First-principles data

## LiMn<sub>2</sub>F<sub>6</sub> (P1)
r2SCAN+U results
density ρ: 3.51 g/cm^3
ΔE vs. competing phases: 29 meV/atom

## bismuth selenide (Immm)
r2SCAN+rVV10 results
enthalpy of formation: -0.36 eV per atom
experimental value: Bi2Se3 (R-3m): formation enthalpy = -0.291 eV/atom (298 K, high-temperature calorimetry)

## antiperovskite Ti<sub>3</sub>InC (Pm-3m)
DFT-r2SCAN results
remark: without LO-TO splitting
ω<sub>max</sub>(Γ): 642 cm-1

## calcium oxide, at 16 GPa
rigid-ion Morse (force field) results
mean atomic volume: 12.3 Å3/atom
experimental value: CaO (Fm-3m) at ambient pressure: volume = 13.92 Å³/atom (298 K, diffraction)

## Zn-doped GaAs (10^17.4 cm⁻³) grown at 400 °C with an anion share of 0.7
VASP (PBEsol) results
remark: an upper limit
log10 of the compensating charge density in cm⁻³: 12

## GdHfRu6B4 (Pmmm)
DFT-r2SCAN results
compression modulus: 250 GPa

## FeBe3 (Pmmn)
DFT-PBEsol results
density ρ: 4.28 g/cm^3
DOS at the Fermi level: 0.10 per eV per atom

## NH<sub>4</sub>I<sub>7</sub> (R3m)
DFT-r2SCAN results
density ρ: 3.64 g/cm^3
E<sub>coh</sub>: 2.14 eV per atom